Calculated properties

MS1 gives calcium astatide (CaAt2) in P-3m1 a calculated VBM–CBM gap of 3.62 eV.
DFT (r2SCAN) predicts that MgTa2Mn in P4/nmm has a calculated VBM–CBM gap of 0.00 eV.
hybrid DFT (HSE06) gives BaSr7Ti4Tc4O24 in Pmmm a calculated VBM–CBM gap of 2.54 eV.
hybrid DFT (HSE06) gives Na2V3O7 in P-3 a calculated VBM–CBM gap of 3.71 eV.
DFT (r2SCAN) predicts that FeRh6Pt in P-6m2 has a calculated VBM–CBM gap of 0.00 eV.
DFT (r2SCAN) gives Cs2SrMgBi2 in P-4m2 a calculated VBM–CBM gap of 0.97 eV.
hybrid DFT (HSE06) gives Nb2CrZn in P4/mmm a calculated VBM–CBM gap of 0.00 eV.
optB88-vdW gives Rh2Cu3 in R-3m a calculated VBM–CBM gap of 0.00 eV.
hybrid DFT (HSE06) predicts that CsRb2GaAs2 in Ibam has a calculated VBM–CBM gap of 1.00 eV.
GW (G0W0@r2SCAN) gives calcium magnesium nitride (CaMg2N2) in P-3m1 a calculated VBM–CBM gap of 3.77 eV. In the lab, it shows a band gap of 3.25 eV (powder, optical reflectance).
hybrid DFT (HSE06) gives tetraindium tritelluride (In4Te3) in R-3m (on the lattice of Bi4Te3) a calculated VBM–CBM gap of 0.00 eV. Experiment gives unstrained In4Te3 (Pnnm) a band gap of 0.48 eV.
hybrid DFT (HSE06) gives zinc-blende ZnPo a calculated VBM–CBM gap of 0.47 eV.
hybrid DFT (HSE06) gives CsNaAg2Cl4 in I222 a calculated VBM–CBM gap of 3.25 eV.
MN15-L predicts that C12H10N2Te2 in P1 (at 3 GPa) has a calculated VBM–CBM gap of 1.65 eV.
hybrid DFT (HSE06) gives GaBP2 in P-4m2 a calculated VBM–CBM gap of 1.20 eV.
hybrid DFT (HSE06) gives Tl3DyAc2Te6 in C2/m (remark: 4f levels left out) a calculated VBM–CBM gap of 1.46 eV.